Computed values

Formula	Symmetry	Case	experiment	Method	Remark	Result
aluminum boride AlB	R3m, no. 160	-	-	anisotropic Eliashberg theory in r2SCAN	-	superconducting transition temperature from anisotropic Eliashberg theory in r2SCAN, including any correction for spin-orbit coupling 2.4 K
γ-Ca2O4Si	Pnma, no. 62	-	volume = 13.72 Å³/atom (diffraction), density = 2.974 g/cm³ (γ (calico-olivine), neutron powder diffraction); Ca2O4Si (P21/c): bulk modulus = 103 GPa (powder)	DFT (r2SCAN)	-	volume V at T = 300 K 13.87 Å³ per atom; ρ(300 K) 2.95 g/cm³; B_static 97 GPa
Tutton's salt K2Zn(SO4)2·6H2O	-	-	-	r2SCAN shifted to the HSE06 gap	-	photon energy at which the direct absorption coefficient reaches 1 μm⁻¹ 7.99 eV; calculated onset energy in excess of the band gap E_g 1.07 eV; photon energy at which the direct absorption coefficient reaches 10 μm⁻¹ 8.96 eV; absorption coefficient at 589 nm from direct transitions 0.00 per μm; η_max of an ideal 0.5 μm thick solar cell (direct transitions only) 0.0 %
Ga2GeTe	I-42d, no. 122	Ge vacancy defect (Vac(Ge))	-	r2SCAN+rVV10 with HSE06 band edges	-	acceptor ionization energy (0/-) 0.37 eV; E_c − ε(0/-) 0.77 eV; ε(-/2-) − E_v 0.59 eV; E_c − ε(-/2-) 0.55 eV
film of cubic Pd13Te3(100) on rock-salt TbAs(100)	-	-	-	r2SCAN+rVV10	-	work of separation W_sep 2.17 J/m2; shortest nearest-neighbour distance across the interface 2.41 Å; contact potential difference Φ(Pd13Te3) − Φ(TbAs) 0.72 eV
Ta2NiMo6 intermetallic	C2/m, no. 12	-	-	hybrid DFT (HSE06)	-	calculated bandgap energy 0.00 eV
CsKTl2Cl4	P2/m	-	-	r2SCAN+rVV10	-	electron density-of-states effective mass 0.52 m0; conduction band effective density of states N_c at 300 K 9.4e+18 cm⁻³; energy of the next conduction band above the lowest one 0.57 eV; hole effective mass m_h* 1.8 m0; valence-band density-of-states effective mass 2.1 m0; valence-band effective DOS at 300 K 7.6e+19 cm⁻³
Sb2Se6Tl3Tm	C2/m, no. 12	-	-	r2SCAN+rVV10	-	m_h at 14° to [001] 0.76 m0; effective hole mass at right angles to that direction 1.1 m0
FPrS	P4/nmm, no. 129	-	-	r2SCAN+SOC	-	intrinsic S_aa(900 K) -464 uV/K; thermoelectric power of the undoped crystal parallel to the c axis at 900 K -543 uV/K
thorium platinum silicide ThPt3Si	I4mm, no. 107	-	-	DFT (r2SCAN)	-	3p orbital population per Si atom (occupied states) 2.7; Si 3p-band center vs. E_F (occupied states) -4.76 eV
Sr2BiSb2	Immm	-	-	r2SCAN+rVV10	-	Sr 4d partial density of states at the Fermi level per eV per Sr atom 0.20; Bi 6s partial density of states at the Fermi level per eV per Bi atom 0.033; Bi 6p partial density of states at the Fermi level per eV per Bi atom 0.53; Sb 5s partial density of states at the Fermi level per eV per Sb atom 0.052; Sb 5p partial density of states at the Fermi level per eV per Sb atom 0.47
In3S6Sb	P2_1/m, no. 11	-	-	r2SCAN+rVV10	-	B 31 GPa
ordered Sn0.5Ge0.5S0.25Se0.75	R3m, no. 160	-	-	r2SCAN+rVV10	-	mean atomic volume 24.3 Å³ per atom
copper fluoride CuF3	P6_322, no. 182	-	-	PBEsol+D3(BJ)	without LO-TO splitting	highest-frequency Γ mode without LO–TO splitting 539 cm⁻¹
ZnTe	F-43m	Cl on Te's site next to interstitial H	-	DFT (r2SCAN)	-	ε(2+/0) − E_v 0.09 eV
C3H3KN10O2	P-1, no. 2	-	-	r2SCAN+rVV10	-	energy above the ground-state hull 392 meV per atom; cohesive energy 4.56 eV/atom; D_calc 1.99 g/cm³
HfWGa intermetallic	Pmmn, no. 59	-	-	DFT (r2SCAN)	-	interband contribution to ε_2 at 3 eV 17; interband contribution to ε_2 at 5 eV 8.5
NiCuBi2	P-3m1	-	-	DFT (r2SCAN)	-	6p orbital population per Bi atom (occupied states) 3.4; Bi 6p-band center vs. E_F (occupied states) -3.36 eV
sodium strontium thorium fluoride Na2SrThF8	I-4m2, no. 119	-	-	DFT (r2SCAN)	-	energy above the ground-state hull 9 meV per atom; cohesive energy 5.34 eV/atom; D_calc 4.85 g/cm³; E_form (SOC) -3.929 eV/atom
LaRh6In5 intermetallic	Cmmm, no. 65	(010) surface plane, t_film = 13.6 Å	-	DFT (r2SCAN)	-	electron work function 4.57 eV
lanthanum nickel gallium germanide La3NiGa3Ge2	P-62m, no. 189	-	-	DFT (r2SCAN)	-	5d orbital population per La atom (occupied states) 2.2; La 5d-band center vs. E_F (occupied states) -2.46 eV; 4f orbital population per La atom (occupied states) 0.2; La 4f-band center vs. E_F (occupied states) -1.73 eV; 3d orbital population per Ni atom (occupied states) 8.8; Ni 3d-band center vs. E_F (occupied states) -2.01 eV
NiPtP	P21/m	-	-	DFT (r2SCAN)	-	bulk elastic modulus 179 GPa
ordered Sn0.25Ge0.5Si0.25	I-42d, no. 122	-	-	DFT (r2SCAN)	-	powder d_eff 32.1 pm/V; max. d_SHG (all polarizations parallel) 43.9 pm/V; Miller δ 0.009 pm/V
erbium silver sulfide ErAgS2	I4_1md, no. 109	-	-	HSE06+D3	4f moments left out	magnetic moment per atom 0.00 μ_B/atom